{"compound": "NiBSb2", "space_group": "Cmcm", "method": "r2SCAN+rVV10", "average volume per atom [Å^3/atom]": 18.0}
{"compound": "C10H6Cl2N2O4", "space_group": "P-1", "method": "HSE06+D3", "average volume per atom [Å^3/atom]": 12.0, "lab value": "volume = 12.06 Å³/atom (200 K, diffraction)"}
{"compound": "ordered Mg0.5Hg0.5Te0.75Se0.25", "space_group": "Pm", "method": "WC", "average volume per atom [Å^3/atom]": 31.8}
{"compound": "CsNaLiTaS4", "space_group": "I-4", "system": "2 GPa", "method": "MACE-MPA-0 (machine-learned potential)", "average volume per atom [Å^3/atom]": 26.6}
{"compound": "ordered Hg0.25Cd0.75Ge0.5Si0.5P2", "space_group": "P-4", "method": "r2SCAN", "average volume per atom [Å^3/atom]": 21.8}
{"compound": "Sc3Au2Zn3", "space_group": "P-62m", "method": "HSE06", "average volume per atom [Å^3/atom]": 19.2}
{"compound": "ZrCu6In6", "space_group": "Immm", "method": "r2SCAN", "average volume per atom [Å^3/atom]": 16.9}
{"compound": "rhombohedral PrOF", "method": "r2SCAN", "average volume per atom [Å^3/atom]": 15.4}